Ti$_5$K$_2$O$_8$N$_2$ (space group Cm) by r2SCAN+rVV10 => formation energy from the elements -2.82 eV/atom
Pt$_3$AcS$_4$ (space group Pm$\bar{3}$n) by r2SCAN+rVV10 => formation energy from the elements -1.05 eV/atom
SrZrN2 (space group R-3m), no spin by r²SCAN => formation energy from the elements -1.56 eV/atom
TaCo2Al (space group P4/mmm) by GGA-PBEsol => formation energy from the elements -0.41 eV/atom
TiHf$_2$CN$_2$ (space group P3m1) by GGA-PBEsol => formation energy from the elements -1.60 eV/atom
BiBr3 (space group R-3) by r2SCAN+D4 => formation energy from the elements -0.83 eV/atom [measured: BiBr3 (P21/c): formation enthalpy -276 kJ/mol (at 298 K)]
ordered Hf$_{0.5}$Zr$_{0.5}$Cl$_3$ (space group P$\bar{3}$1m) by r2SCAN+rVV10 => formation energy from the elements -2.08 eV/atom
GdAlO3 (space group I4/mcm) by r²SCAN => formation energy from the elements -3.56 eV/atom [measured: GdAlO3 (perovskite, Pnma): formation enthalpy -1785 kJ/mol (298 K)]
U2Nb2O11 (space group C2/m) by r²SCAN => formation energy from the elements -3.00 eV/atom
Rb3PdH5 (space group P4/mbm) by r²SCAN => formation energy from the elements -0.33 eV/atom
NiAs-type zirconium monotelluride (space group P6$_3$/mmc) by r2SCAN+rVV10 => formation energy from the elements -0.98 eV/atom
Li$_3$Na$_2$Si$_2$H$_{13}$ (space group P$\bar{1}$) by r²SCAN => formation energy from the elements -0.14 eV/atom
PaTe (space group Pm$\bar{3}$m) by r2SCAN+rVV10 => formation energy from the elements -0.81 eV/atom
NbMoRhAl (space group P4mm) by PET-OMat-S (machine-learned potential) => formation energy from the elements -0.34 eV/atom
ZnBeFe$_4$V$_2$ (space group R$\bar{3}$m) by GGA-PBEsol => formation energy from the elements -0.17 eV/atom
NH$_4$Na$_2$I$_3$ (space group Imm2) by r2SCAN+rVV10 => formation energy from the elements -0.85 eV/atom
Ni$_2$Nb (space group Immm) by r²SCAN => formation energy from the elements -0.21 eV/atom
HfSiCSn (space group P3m1) by DFT-LDA => formation energy from the elements 0.36 eV/atom
SrLi$_2$As$_2$ (space group P4/mmm) by r2SCAN+rVV10 => formation energy from the elements -0.92 eV/atom
beta-cristobalite silica (space group I$\bar{4}$2d) by r2SCAN+D4 (remark: doubtful: it includes the strain energy of another functional's geometry) => formation energy from the elements -3.07 eV/atom [measured: SiO2 (low quartz (α), P3121): formation enthalpy -910.7 kJ/mol (298 K)]
SrRh2 (space group Fd-3m) by GGA-PBEsol => formation energy from the elements -0.21 eV/atom
CrBaCl$_4$ (space group I4/mcm) by r2SCAN+U => formation energy from the elements -2.11 eV/atom
Sr2BiTaO6 (space group C2/m) by r²SCAN => formation energy from the elements -2.75 eV/atom
GaGdF$_6$ (space group Fm$\bar{3}$m) by r²SCAN => formation energy from the elements -3.60 eV/atom
Al$_2$Zn$_2$AgIr$_3$ (space group P4/mmm) by r²SCAN => formation energy from the elements -0.61 eV/atom
Bi$_2$B$_2$O$_3$Te$_3$ (space group R32) by r2SCAN+rVV10 => formation energy from the elements -1.39 eV/atom
FeMnNaF$_8$ (space group Imm2) by GGA-PBE => formation energy from the elements -2.31 eV/atom
Be$_2$RbCN$_3$ (space group C2/c) by r2SCAN+rVV10 => formation energy from the elements -0.83 eV/atom
CsSnF3 (space group R3c) by rev-vdW-DF2 => formation energy from the elements -2.61 eV/atom
ScGaAlN3 (space group P3m1) by r²SCAN => formation energy from the elements -1.24 eV/atom
TiSm$_2$N$_3$ (space group P$\bar{3}$m1) by GGA-PBE => formation energy from the elements -1.39 eV/atom
MoSn$_3$O$_8$ (space group Immm) by GGA-PBEsol => formation energy from the elements -1.76 eV/atom